First-principles data

compound; symmetry; case; method; remark; result; experimental value
GaHfNBr; Pmmn; -; r2SCAN+rVV10; -; "lowest of the three principal plasma energies 0.18 eV; principal plasma energy ratio ħω_p,mid/ħω_p,max 0.90; total solar absorptance of a smooth, flat surface 48 %; visible light transmittance of a film 10 nm thick 84 %; localized surface plasmon resonance quality factor −ε1/ε2 at 633 nm 1.11; reflectivity R(λ = 633 nm) 57 %"; -
orthorhombic TlAgMgSe2; #67; -; r2SCAN+rVV10; -; formation energy from the elements -0.68 eV per atom; -
orthorhombic Rb2Na2SiO4; #61; -; r²SCAN; -; "E above hull 0.0 meV/atom; cohesive energy 4.41 eV per atom; density 3.46 g/cm^3"; -
B-N glass (43 at.% N, balance B, 2.684 g/cc); -; -; r2SCAN with HSE06's shift; "a learned potential made the glass; this method failed a lab check: refractive index"; RI at 633 nm 2.523; -
orthorhombic BaNiHfS3; #63; -; r²SCAN; -; "reflectivity at 450 nm 34 %; reflectivity at 550 nm 39 %; reflectivity at 633 nm 38 %; reflectivity at 650 nm 37 %"; -
tetragonal HfNi9Sn2; #123; -; r²SCAN; -; "11 component of the elastic stiffness tensor in Voigt notation 275 GPa; 12 component of the elastic stiffness tensor in Voigt notation 148 GPa; 13 component of the elastic stiffness tensor in Voigt notation 149 GPa; 33 component of the elastic stiffness tensor in Voigt notation 271 GPa; 44 component of the elastic stiffness tensor in Voigt notation 116 GPa; 66 component of the elastic stiffness tensor in Voigt notation 112 GPa"; -
monoclinic Ba8Au2Ge; #8; -; r²SCAN; -; "E above hull 91 meV/atom; cohesive energy 2.86 eV per atom; density 4.90 g/cm^3; heat of formation with spin-orbit effects included -0.400 eV per atom"; -
orthorhombic Sc2Se3; #70; -; r²SCAN; -; "mean linear thermal expansivity at 1000 K 12.7 10⁻⁶/K; mean linear thermal expansivity at 1300 K 12.8 10⁻⁶/K"; -
monoclinic Cs2SrI4; #12; -; HSE06; -; calculated band gap 4.48 eV; -
triclinic Zn2MnSbO6; #1; at 300 K; r2SCAN+U; -; "cubic-to-harmonic force ratio in percent at classical thermal displacements 15; % of heat-carrying phonon scattering from 4ph processes 9; off-diagonal contribution to lattice thermal conductivity in percent 7"; -
α-NaFeO2-type KBiSe2; -; -; HSEsol; -; volume 29.5 Å³/atom; volume 30.22 Å³/atom (298 K, diffraction)
orthorhombic RbCuMgF6; #74; -; r²SCAN; -; formation energy from the elements -2.75 eV per atom; -